H4 Mn1 N2 O4 S1 in Pccn was studied in r2SCAN meta-GGA, where its AFM–PM transition temperature TN equals 14 K, its mean-field estimate of the ordering temperature equals 22 K, its Weiss temperature θW equals -25 K, its magnon energy bandwidth equals 2.4 meV, its maximum magnon velocity equals 1.5 km/s and its smallest spin wave velocity equals 0.69 km/s. Co1 Ni3 S2 Se2 in Cmm2 ((1+1) SL) was studied in DFT (PBEsol), where its electronic density of states near the Fermi level (within about 0.4 eV) equals 0.822 states/eV per atom, its spin polarization around the Fermi energy equals 8.19 %, its largest local magnetic moment (spin contribution) equals 0.953 μ_B, its magnetocrystalline anisotropy energy (positive for an easy axis) equals 0.001 meV atom⁻¹, its magnetocrystalline anisotropy constant K (K > 0 for an easy axis) equals 0.006 MJ/m³ and its orbital magnetic moment of the most magnetic element equals 0.034 μ_B. Within HSE06 hybrid DFT, Ge1 Mg1 O3 in P21/c is found to have a calculated direct gap Eg^dir of 4.96 eV. As measured, Ge1 Mg1 O3 (Pbca) has an optical gap of 5.68 eV (polycrystal, 295 K, diffuse reflectance). Bi1 Mg2 Se1 in R-3m was studied in r2SCAN meta-GGA, where its ρλ along the worst axis equals 979 ×10⁻¹⁶ Ω m². cubic Nb3Sn(111) deposited on hexagonal Pt2Si3(0001) was studied in r2SCAN+rVV10, where its interfacial work of separation equals 4.01 J/m², its shortest nearest-neighbor distance across the interface equals 2.69 Å and its contact potential equals -0.66 eV. NaVI4 in P-1 was studied in r2SCAN+U+rVV10, where its mean Bader basin volume V_Bader of Na equals 9.6 Å3, its mean Bader basin volume V_Bader of V equals 11.9 Å3 and its mean Bader basin volume V_Bader of I equals 46.5 Å3. Co1 Ni1 Ru2 Si4 Sr4 in Fmm2 was studied in HSE06 hybrid DFT, where its calculated energy band gap equals 0.00 eV. Within r2SCAN+rVV10, O2 Rb2 Se2 U1 in C2/m is found to have a conduction-band density-of-states effective mass of 25 m_e, an effective density of states for electrons at T = 300 K of 3.1e+21 cm^-3, an energy separation to the next conduction band of 0.00 eV, a hole mass of 4.1 m_e, a hole density-of-states effective mass of 7.6 m_e and a valence-band effective DOS at 300 K of 5.2e+20 cm^-3.